{"compound": "MgMn₃CoNi₃", "space_group": "Pmmm", "method": "DFT (r2SCAN)", "volume [Å³ per atom]": 12.4}
{"compound": "B2 VRu", "method": "PBE+SOC", "volume [Å³ per atom]": 13.5, "experiment": "volume = 13.50 Å³/atom (diffraction)"}
{"compound": "6H-silicon carbide", "space_group": "P6₃mc", "system": "[0001] axis strained uniaxially by -1.5%", "method": "Tersoff (force field)", "volume [Å³ per atom]": 10.0, "experiment": "unstrained SiC (6-layer polytype, P63mc): volume = 10.36 Å³/atom (diffraction)"}
{"compound": "LiCu₃TiS₄", "space_group": "P4̄3m", "method": "DFT (PBE)", "volume [Å³ per atom]": 18.6}
{"compound": "Cd₃CrTe₄", "space_group": "I4̄2m", "method": "DFT (r2SCAN)", "volume [Å³ per atom]": 34.1}
{"compound": "ErAl₃C₃", "space_group": "Pnma", "method": "DFT (r2SCAN)", "volume [Å³ per atom]": 12.3}
{"compound": "La₂AgNiO₅", "space_group": "P4/mbm", "method": "DFT (r2SCAN)", "volume [Å³ per atom]": 14.6}
{"compound": "Al₅P₂As₃", "space_group": "R3m", "method": "DFT (r2SCAN)", "volume [Å³ per atom]": 21.9}
{"compound": "NbWCN", "space_group": "P3m1", "method": "SevenNet-0 (machine-learned potential)", "volume [Å³ per atom]": 11.0}
{"compound": "NiFe₂TiO₆", "space_group": "R3", "method": "DFT (r2SCAN)", "volume [Å³ per atom]": 10.0}
{"compound": "SrGa₂As₂", "space_group": "R3̄m", "method": "DFT (r2SCAN)", "volume [Å³ per atom]": 24.4}
{"compound": "Sr₂CdZn₃", "space_group": "P6̄m2", "method": "DFT (PBEsol)", "volume [Å³ per atom]": 25.2}
{"compound": "NiNb4C2S4", "space_group": "P2/m", "method": "DFT (r2SCAN)", "volume [Å³ per atom]": 14.7}
{"compound": "Ca₄P₂O", "space_group": "I4/mmm", "method": "r²SCAN+rVV10", "volume [Å³ per atom]": 21.4}
{"compound": "In (indium)", "space_group": "I4/mmm", "system": "biaxially strained by +1% in the (110) plane", "method": "DFT (r2SCAN)", "volume [Å³ per atom]": 26.1, "experiment": "unstrained In (I4/mmm): volume = 26.14 Å³/atom (diffraction)"}
{"compound": "KAgH₂", "space_group": "I4/mcm", "method": "r²SCAN+rVV10", "volume [Å³ per atom]": 16.4}